First-principles data

Formula & Space group & measured & Method & Volume per atom [Å³ per atom] \\
\hline
MoP & P-6m2 & volume 14.35 Å³/atom (diffraction) & GGA-PBEsol & 14 \\
ordered Ge$_{0.5}$Si$_{0.5}$HCl$_3$ & Pmn2$_1$ & - & r²SCAN+rVV10 & 24 \\
H$_3$SI & R3m & - & r²SCAN+D4 & 18 \\
ordered K$_{0.25}$Li$_{0.75}$I & Pm$\bar{3}$m & - & PBE+D3(BJ) & 31 \\
BeZnSeTe & R3m & - & GGA-PBEsol & 22 \\
α-Ta & - & volume 18.06 Å³/atom (diffraction) & GGA-PBEsol & 18 \\
ThSi & Cmcm & ThSi (Pnma): volume 24.08 Å³/atom (diffraction) & r²SCAN & 24 \\
CaLaN$_2$H & P6$_3$mc & - & GGA-PBEsol & 14 \\
ZnSi$_5$P$_4$ & I4/m & - & r²SCAN & 16 \\
NaVO$_3$ & R$\bar{3}$c & NaVO3 (Cc): volume 13.74 Å³/atom (diffraction) & r²SCAN & 10 \\
SnZnSe$_2$ & P$\bar{4}$m2 & - & DFT-LDA & 28 \\
KIn$_3$S$_4$ & R$\bar{3}$m & - & r²SCAN & 24 \\